Simulation summary

[an estimate of Ce³⁺'s light (PBEsol ΔSCF and a learned potential's force constants, scaled to measurement)] Li4BaSrCaSi2N6 (space group C2): estimated Ce³⁺ 5d→4f emission energy = 2.05 eV
[an estimate of Ce³⁺'s light (r²SCAN+U ΔSCF and a learned potential's force constants, scaled to measurement)] SrAl2S4 (space group Cccm, No. 66): estimated Ce³⁺ 5d→4f emission energy = 3.13 eV